{"formula": "monoclinic Hf4FeCuP2", "sg": "Pm", "case": "+3% uniaxial strain along [001]", "xc": "HSE", "density of states within about 0.2 eV of the Fermi energy [states/eV per atom]": 0.348}
{"formula": "Ca4Cu3In", "sg": "Pmm2", "xc": "r²SCAN", "cell volume per atom [Å3/atom]": 25.5}
{"formula": "SrAu2GaAl", "sg": "I-4m2", "xc": "MACE-MPA-0 (machine-learned potential)", "minimum optical phonon frequency ω_min at the Γ point (imaginary modes negative) [cm-1]": 59.18}
{"formula": "tetragonal Sr5Cu2O8", "sg": "I4/mmm", "xc": "r²SCAN", "electric field gradient (EFG) Vzz at copper nuclei [×10²¹ V/m²]": -9.67, "quadrupole asymmetry parameter for copper": 0.00, "unsigned quadrupole coupling constant (QCC) of Cu [MHz]": 51.5, "Cu NQR frequency ν_NQR (highest line) [MHz]": 25.7, "electric field gradient (EFG) Vzz at oxygen nuclei [×10²¹ V/m²]": 12.7, "quadrupole asymmetry parameter for oxygen": 0.26}
{"formula": "tetragonal Sc2Ni9Sn", "sg": "P4/mmm", "xc": "r2SCAN + spin-orbit coupling", "spin-only saturation magnetization μ₀M_s [T]": 0.11}
{"formula": "RbAlF4(001) (P4/mbm) covered by FeNi3(100) (Pm-3m)", "xc": "r2SCAN+rVV10", "d_min (film–substrate) [angstrom]": 3.56, "dipole-induced potential shift at the interface [eV]": 0.370}
{"formula": "TlPTeO5", "sg": "P-1", "case": "at 300 K", "xc": "r²SCAN", "median speed of heat-carrying phonons along the highest-κ direction [km s⁻¹]": 1.5, "median lifetime of the phonons responsible for heat conduction along the easiest heat-flow direction [ps]": 1.1}
{"formula": "orthorhombic CaIn2O4", "sg": "Pnma", "xc": "r²SCAN", "Pugh's ratio B/G": 2.13, "compressional wave velocity [km s⁻¹]": 6.22, "transverse wave speed cT [km s⁻¹]": 3.35, "vm [km s⁻¹]": 3.74, "Debye temp. [K]": 478, "glass limit of κ_lat [W/(m K)]": 1.3}
{"formula": "rhombohedral YCu8In3", "sg": "R3m", "xc": "r²SCAN", "optical absorption per unit volume of a small spherical particle in water between 400 and 700 nm [μm²/μm³]": 14, "optical absorption per unit volume of a small spherical particle in water between 700 and 1350 nm [μm²/μm³]": 3.0}
{"formula": "orthorhombic CaNi2Al", "sg": "Pmma", "xc": "r²SCAN", "mass density [g/cm^3]": 4.55, "energy above the lowest-energy combination of other phases [meV per atom]": 107, "E_coh [eV/atom]": 4.04, "DOS at the Fermi level [per eV per atom]": 0.67}
{"formula": "FePt(100) (P4/mmm) contact on La2Hf2O7(110) (Fd-3m)", "xc": "r2SCAN+rVV10 with HSE06 band edges", "remark": "this method failed a lab check: a barrier's change between two metals on one substrate", "electron Schottky barrier [eV]": 1.66, "hole Schottky barrier [eV]": 4.25}
{"formula": "MgZrAu6", "sg": "C2/m", "xc": "r²SCAN", "cell volume per atom [Å3/atom]": 17.8}
{"formula": "V2AlC(0001) (P63/mmc) contact on BiOF(001) (P4/nmm)", "xc": "r2SCAN+rVV10 with HSE06 band edges", "remark": "this method failed a lab check: a barrier's change between two metals on one substrate", "hole Schottky barrier [eV]": 3.46}
{"formula": "orthorhombic Au3Sn2", "sg": "Fdd2", "xc": "r²SCAN", "⟨q_Bader⟩(Au) [e]": -0.50, "⟨q_Bader⟩(Sn) [e]": 0.75}
{"formula": "orthorhombic SrLaAgSeTe2", "sg": "Cmcm", "xc": "GGA-PBEsol", "remark": "doubtful", "⟨ε∞⟩": 9.086, "mean long-wavelength refractive index": 3.014}
{"formula": "monoclinic SrMgP2O7", "sg": "P21/c", "case": "at 600 K", "xc": "r²SCAN", "lattice thermal conductivity along the a axis [W/(m K)]": 1.5, "lattice thermal conductivity along the b axis [W/(m K)]": 1.6, "κL,c [W/(m K)]": 1.4}
{"formula": "rhombohedral Cs4Pm3YS8", "sg": "R-3m", "xc": "r2SCAN+rVV10", "formation enthalpy [eV/atom]": -2.15}
{"formula": "Cu(111) coating on Ta3N5(011)", "xc": "r2SCAN+rVV10 with HSE06 band edges", "electron Schottky barrier [eV]": 0.11}
{"formula": "UCu5", "sg": "F-43m", "xc": "GGA-PBEsol", "minimum optical phonon frequency ω_min at the Γ point (imaginary modes negative) [cm-1]": 98.24}
{"formula": "orthorhombic La2YCuTe5", "sg": "Cmc21", "xc": "r2SCAN+rVV10 shifted to the HSE06 gap", "computed absorption edge offset above Eg [eV]": 0.32, "E_onset (direct absorption, α = 10/μm) [eV]": 1.28, "direct optical absorption coefficient α at λ = 589 nm [per μm]": 7.5, "maximum theoretical PV efficiency for a 0.5-micrometer-thick absorber (direct absorption only) [%]": 18.3}
{"formula": "orthorhombic La4IrSn8", "sg": "Pmm2", "xc": "r²SCAN", "remark": "metallic, and in good metals electrons carry most of the heat", "Pugh's ratio B/G": 1.88, "compressional wave velocity [km s⁻¹]": 3.60, "transverse wave speed cT [km s⁻¹]": 2.01, "vm [km s⁻¹]": 2.24, "Debye temp. [K]": 218, "glass limit of κ_lat [W/(m K)]": 0.45}
{"formula": "monoclinic Ti2Nb4N3", "sg": "Cm", "xc": "r²SCAN", "formation enthalpy [eV/atom]": -1.21}
{"formula": "monoclinic Ca6N3Se", "sg": "P21/m", "xc": "r²SCAN", "electric field gradient (EFG) Vzz at selenium nuclei [×10²¹ V/m²]": -10.3, "quadrupole asymmetry parameter for selenium": 0.33}
{"formula": "P4/mmm PdHg(110) on Fm-3m AcH2(111)", "xc": "r2SCAN+rVV10", "work of separation (WoS) [J/m^2]": 1.95, "d_min (film–substrate) [angstrom]": 2.96, "work function of PdHg minus that of AcH2 [eV]": 2.31}
{"formula": "tetragonal NbPd12Ga3", "sg": "P4/mmm", "xc": "r²SCAN", "Re εr at 633 nm wavelength": -4.4, "imaginary permittivity ε″ at 633 nm": 38}
{"formula": "LaFeTeO6", "sg": "P-31c", "case": "at 600 K", "xc": "r2SCAN+U", "lattice thermal conductivity along the a axis [W/(m K)]": 3.3, "lattice thermal conductivity along the b axis [W/(m K)]": 3.3, "κL,c [W/(m K)]": 2.8}
{"formula": "tetragonal HfZrNi2Ge4", "sg": "P4mm", "xc": "r2SCAN+rVV10", "cell volume per atom [Å3/atom]": 15.8}
{"formula": "P-3m1 ZrTe2(0001) on I-42d ZnSiAs2(110)", "xc": "r2SCAN+rVV10", "remark": "this method failed a lab check: work of separation", "work of separation (WoS) [J/m^2]": 0.25}
{"formula": "triclinic Ag7CoF12", "sg": "P-1", "xc": "r2SCAN+U", "conduction-band effective mass [m_0]": 1.70}
{"formula": "orthorhombic V4Cr3Ru", "sg": "Pmmm", "xc": "r²SCAN", "logarithmic derivative of the magnetic moment with respect to volume": 4.79, "modulus of hydrostatic compression [GPa]": 156}
{"formula": "hexagonal CrTa3S6", "sg": "P6322", "xc": "r2SCAN + spin-orbit coupling", "magnetocrystalline anisotropy coefficient [MJ/m³]": -0.70, "E_MCA [meV per magnetic atom]": -0.76, "spin-only saturation magnetization μ₀M_s [T]": 0.20, "lab value": "saturation moment per atom = 0.282 μB (single crystal, 2 K, M(H) magnetometry)"}
{"formula": "trigonal GaAl5N3As3", "sg": "P3m1", "xc": "PET-OMAD-S (machine-learned potential)", "single-crystal elastic constant C44 [GPa]": 33.09, "Poisson's ratio (Hill)": 0.356, "theoretical Vickers hardness (Hv, empirical model) [GPa]": 4.741, "longitudinal sound velocity vl (polycrystalline) [km s⁻¹]": 5.862, "polycrystalline shear wave velocity [km s⁻¹]": 2.773, "θD^el [K]": 368.9}